{"compound": "CsNaPdSi2", "space_group": "P-6m2", "method": "LDA", "remark": "without LO-TO splitting", "highest optical phonon frequency at Γ [cm⁻¹]": 672}
{"compound": "ordered Si0.5Ge0.5", "space_group": "Fmmm", "system": "at 2 gigapascals", "method": "PET-OMAD-S (machine-learned potential)", "remark": "without LO-TO splitting", "highest optical phonon frequency at Γ [cm⁻¹]": 502, "measured": "Si0.5Ge0.5 (diamond-type random alloy, Fd-3m): highest zone-centre phonon 490 cm⁻¹ (film, 300 K, Raman scattering)"}
{"compound": "ordered In0.8Ga0.2P", "space_group": "I-4", "method": "r2SCAN", "remark": "without LO-TO splitting", "highest optical phonon frequency at Γ [cm⁻¹]": 354}
{"compound": "ordered BeS0.2Te0.8", "space_group": "R3m", "method": "SevenNet-l3i5 (machine-learned potential)", "remark": "without LO-TO splitting", "highest optical phonon frequency at Γ [cm⁻¹]": 525}
{"compound": "cubic spinel cadmium indium oxide", "method": "PET-OMat-S (machine-learned potential)", "remark": "without LO-TO splitting", "highest optical phonon frequency at Γ [cm⁻¹]": 563}
{"compound": "silver bismuth ditelluride (AgBiTe2)", "space_group": "R-3m", "method": "r2SCAN+rVV10", "remark": "has imaginary modes; without LO-TO splitting", "highest optical phonon frequency at Γ [cm⁻¹]": 120}
{"compound": "half-Heusler HfPtGe", "system": "+3.6% strain along [001], no Poisson relaxation", "method": "optB88-vdW", "remark": "without LO-TO splitting", "highest optical phonon frequency at Γ [cm⁻¹]": 171}
{"compound": "Cu2MnGeS4", "space_group": "I-42m", "method": "r2SCAN", "remark": "without LO-TO splitting", "highest optical phonon frequency at Γ [cm⁻¹]": 368, "measured": "Cu2MnGeS4 (Pmn21): highest zone-centre phonon 408 cm⁻¹ (Raman)"}
{"compound": "MgCdZnS3", "space_group": "Cm", "method": "PET-OMAD-S (machine-learned potential)", "remark": "without LO-TO splitting", "highest optical phonon frequency at Γ [cm⁻¹]": 348}
{"compound": "NaBr·2H2O", "space_group": "P21/c", "method": "r2SCAN+rVV10", "remark": "without LO-TO splitting", "highest optical phonon frequency at Γ [cm⁻¹]": 3673}
{"compound": "Sr4SiGeO8", "space_group": "F222", "system": "shear strain of +1.5% between the [100] and [001] directions", "method": "rigid-ion Morse (force field)", "remark": "without LO-TO splitting", "highest optical phonon frequency at Γ [cm⁻¹]": 880}
{"compound": "Cu3Ni2", "space_group": "C2/m", "method": "HSE06", "remark": "without LO-TO splitting", "highest optical phonon frequency at Γ [cm⁻¹]": 258}